Simulation summary

RaBaPo2 (R-3m) by the RPA on the volume (on PBEsol's orbitals) => volume by the RPA 46.64 Å³ per atom
lithium orthosilicate (Li4SiO4) (Cmcm) by the RPA on the volume (on PBEsol's orbitals) => volume by the RPA 9.00 Å³ per atom
half-Heusler ScPtSb (F-43m) by the RPA on the volume (on PBEsol's orbitals) => volume by the RPA 21.20 Å³ per atom
Na2SbBr5 (C2) by the RPA on the volume (on PBEsol's orbitals) => volume by the RPA 31.72 Å³ per atom
cubic sodium selenoantimonate (I-43m) by the RPA on the volume (on PBEsol's orbitals) => volume by the RPA 25.69 Å³ per atom [experiment: volume 26.38 Å³/atom (diffraction)]
ordered Na1.6Li0.4O (R-3m) by the RPA on the volume (on PBEsol's orbitals) => volume by the RPA 12.91 Å³ per atom
wurtzite GaP (P63mc) by the RPA on the volume (on PBEsol's orbitals) => volume by the RPA 20.11 Å³ per atom [experiment: GaP (F-43m): volume 20.24 Å³/atom (diffraction)]
KLiZnO2 (potassium lithium zinc oxide) (C2/m) by the RPA on the volume (on PBEsol's orbitals) => volume by the RPA 12.86 Å³ per atom